HSE06 + SOC gives holes in Ag2Hf(BO3)2 (C2/m) an absolute Seebeck coefficient S(T = 600 K) at doping level N = 1e+18 cm⁻³ of 752 μV K⁻¹, an absolute Seebeck coefficient S(T = 600 K) at doping level N = 1e+19 cm⁻³ of 553 μV K⁻¹, an absolute Seebeck coefficient S(T = 600 K) at doping level N = 1e+20 cm⁻³ of 357 μV K⁻¹ and an absolute Seebeck coefficient S(T = 600 K) at doping level N = 1e+21 cm⁻³ of 174 μV K⁻¹.
DFT (r2SCAN) gives Zn$_2$CdBaF$_8$ (P$\bar{1}$, no. 2) a r2SCAN band gap without spin-orbit coupling of 4.49 eV.
r2SCAN + SOC gives p-type carriers in post-perovskite PtCaO$_3$ an absolute Seebeck coefficient S(T = 900 K) at doping level N = 1e+18 cm⁻³ of 845 μV K⁻¹, an absolute Seebeck coefficient S(T = 900 K) at doping level N = 1e+19 cm⁻³ of 652 μV K⁻¹, an absolute Seebeck coefficient S(T = 900 K) at doping level N = 1e+20 cm⁻³ of 453 μV K⁻¹ and an absolute Seebeck coefficient S(T = 900 K) at doping level N = 1e+21 cm⁻³ of 254 μV K⁻¹.
MACE-MPA-0+D3(BJ) (machine-learned potential) predicts that ZnMgSr$_4$Sb$_2$As$_2$ (Cm, no. 8) has a Voigt–Reuss–Hill shear modulus of 21.54 GPa, a Young's modulus (Voigt–Reuss–Hill average) of 55.03 GPa, a frequency of the highest optical mode at Γ in the computed cell of 258.9 cm^-1, an excess enthalpy over a mechanical mixture of Cm Sr$_4$MgZnSb$_4$ and Cm Sr$_4$MgZnAs$_4$ of 8.232 meV per atom, a ν$_H$ of 0.277 and a polycrystalline longitudinal sound velocity of 3.852 km/s.
DFT (r2SCAN) predicts that WV$_4$Hf (F$\bar{4}$3m, no. 216) has a Hf 5d projected DOS at the Fermi level (states/eV per Hf atom) of 1.14, a V 3d projected DOS at the Fermi level (states/eV per V atom) of 1.55 and a W 5d projected DOS at the Fermi level (states/eV per W atom) of 0.99.
hybrid DFT (HSE06) predicts that MnAgCl$_4$ (C2/c, no. 15) has a theoretical E$_g$ (1L) of 1.47 eV.
r2SCAN + SOC gives free holes in Al₂BiAs (I4̄2d) (remark: The undoped crystal's own electrons and holes change the coefficient by 10 μV/K or more up to 10¹⁸ per cm³ at 900 K, and the second set's often at heavier doping and lower temperature too. Those values hang on the gap, and on giving electrons and holes the same relaxation time. r2SCAN usually makes a gap too narrow. HSE06 gives these bands a gap of 1.08 eV) an absolute Seebeck coefficient S(T = 300 K) at doping level N = 1e+18 cm⁻³ of 404 μV K⁻¹, an absolute Seebeck coefficient S(T = 300 K) at doping level N = 1e+19 cm⁻³ of 229 μV K⁻¹, an absolute Seebeck coefficient S(T = 300 K) at doping level N = 1e+20 cm⁻³ of 103 μV K⁻¹ and an absolute Seebeck coefficient S(T = 300 K) at doping level N = 1e+21 cm⁻³ of 33 μV K⁻¹.
r2SCAN, with faces that a learned potential relaxed and DFT didn't gives Ti3W (Fm-3m) (face: (1 0 0)) a 5 nm particle formation energy from slabs optimized with a machine learning potential rather than DFT of 0.356 eV atom⁻¹.
HSE06 + SOC gives the InP/Al$_{0.875}$In$_{0.125}$As heterojunction, strained to InP (001) a conduction-band edge of Al0.875In0.125As above that of InP of 0.417 eV, a valence-band edge of InP above that of Al0.875In0.125As of -0.122 eV, a theoretical bandgap of InP of 1.384 eV and a theoretical bandgap of Al0.875In0.125As of 1.679 eV.
r2SCAN+rVV10 predicts that Cd2PbSb2 (P-3m1) has a formation energy relative to the convex hull of 0.0 meV per atom, an energy of cohesion of 2.36 eV atom⁻¹, a volumetric mass density of 7.70 g cm⁻³ and an energy of formation including the spin-orbit interaction of -0.060 eV atom⁻¹.
G0W0+BSE gives calcite calcium carbonate a lowest direct exciton binding energy of 3.100 eV, an E$_X$ (lowest bright state) of 7.376 eV and a n$_{BSE}$(589 nm) of 1.642. When CaCO3 (R-3c) is measured, the refractive index is 1.59 (293 K).
DFT (PBEsol) predicts that AlTi$_3$C (Pm$\bar{3}$m, no. 221) has an average volume per atom of 14.2 Å³ per atom.
r2SCAN shifted to the HSE06 gap gives Na2Be2Si3O9 (Pnma) a n(0) of 1.53, an ion-clamped dielectric constant of 2.33, an index of refraction at 589 nm of 1.54, an optical anisotropy Δn in the long-wavelength limit of 0.019, a Δn(589 nm) of 0.020 and an Abbe value of 80.
r2SCAN+D4 gives Sb$_2$C$_4$O$_5$F$_{12}$ (C2/c, no. 15) a net spin moment of 0.00 μ_B/atom.
r2SCAN+rVV10 gives RbTiICl4 (C2/m) a barycentre of the filled part of the Cl 3p band referenced to the valence band edge E$_v$ of -2.46 eV.
r2SCAN shifted to the HSE06 gap gives BiBSe$_3$O$_9$ (P2$_1$/c, no. 14) a refractive index at 589 nm for light polarized almost perpendicular to the bc plane of 1.98, a n at 589 nm along the indicatrix axis 8° from the crystallographic c axis of 2.05 and a b-axis refractive index at 589 nm of 2.07.
DFT (r2SCAN) predicts that Al$_2$Ga$_2$Ag$_3$ (C2/m, no. 12) has a formation enthalpy of 0.04 eV atom⁻¹.
r2SCAN+rVV10 gives AlGa$_2$S$_4$ (P$\bar{3}$m1, no. 164) a theoretical bandgap of 1.97 eV.
hybrid DFT (HSE06) gives Ba2CoAuN (P4/mmm) (at 3 GPa) an electronic DOS in a window of about ±0.2 eV centered on the Fermi energy of 0.362 states/eV per atom.
r2SCAN+U predicts that Mn$_3$HgO$_7$ (R$\bar{3}$, no. 148) has a basal-plane hole effective mass of 8.4 m0 and a m$_h$* (∥ c) of 17 m0.
DFT (r2SCAN) gives Sm2Pd2Pb (P4/mbm) a reflectivity at 450 nm of 52 %, a reflectivity at 550 nm of 46 %, a reflectivity at 633 nm of 48 % and a reflectivity at 650 nm of 49 %.
HSE06+D3 gives ThSi2-type uranium disilicide a formation enthalpy of -0.54 eV atom⁻¹. When it is measured, the formation enthalpy is -131 kJ/mol (direct-reaction calorimetry).
TASK predicts that pyrite-type RuS2 (Pa-3) (at 9 GPa) has a theoretical minimum direct band gap of 1.297 eV. As measured, RuS2 (Pa-3) at ambient pressure has a smallest direct gap of 1.85 eV.
DFT (r2SCAN) gives Ni$_2$CuLa$_3$O$_9$ (P$\bar{3}$c1, no. 165) an average volume per atom of 11.3 Å³ per atom.